DFT results

According to r2SCAN, WTiIr2O8 (Cmm2) (-0.5% biaxial strain in the (100) plane) has a volume per atom of 10.9 Å³ per atom.

Experiment gives ZnP2 (P41212) at ambient pressure a volume of 19.99 Å³/atom (diffraction). According to PBEsol, ZnP2 (Pna21) (at 20 GPa) has a volume per atom of 16.3 Å³ per atom.

Experiment gives GeS (Pnma) a volume of 20.48 Å³/atom (diffraction). According to r2SCAN+D4, orthorhombic GeS (Cmcm, no. 63) has a volume per atom of 24.2 Å³ per atom.

At the SevenNet-0 (machine-learned potential) level, cubic intermetallic LiNbIrAl (F-43m, no. 216) shows a volume per atom of 14.9 Å³ per atom.